Computed values

Crystal & Space group & measured & Functional & Sommerfeld coefficient γ in r2SCAN [mJ/(mol K²)] \\
\hline
211 MAX phase AlCNb$_{2}$ & - & Sommerfeld coefficient 6 mJ/(mol K²) (MAX phase, low-temperature heat capacity) & r2SCAN with the coupling to phonons & 4.95 \\
rock-salt CV & Fm$\bar{3}$m & Sommerfeld coefficient 3.14 mJ/(mol K²) (nearly stoichiometric composition) & r2SCAN with the coupling to phonons & 5.02 \\
B$_{6}$Th & Pm$\bar{3}$m & Sommerfeld coefficient 4.802 mJ/(mol K²) & r2SCAN with the coupling to phonons & 4.66 \\
rock-salt CHf & Fm$\bar{3}$m & Sommerfeld coefficient 0.75 mJ/(mol K²) (nearly stoichiometric, composition closest to 1:1) & r2SCAN with the coupling to phonons & 0.65 \\
beta-BW & - & BW (I41/amd): Sommerfeld coefficient 2.12 mJ/(mol K²) & r2SCAN with the coupling to phonons & 2.98 \\
rock-salt ScC & Fm-3m & Sommerfeld coefficient 6 mJ/(mol K²) (low-temperature specific heat) & r2SCAN with the coupling to phonons & 5.08 \\
rock-salt SSc & Fm$\bar{3}$m & Sommerfeld coefficient 5.16 mJ/(mol K²) (below 9 K, from the specific heat, on a polycrystal) & r2SCAN with the coupling to phonons & 4.56 \\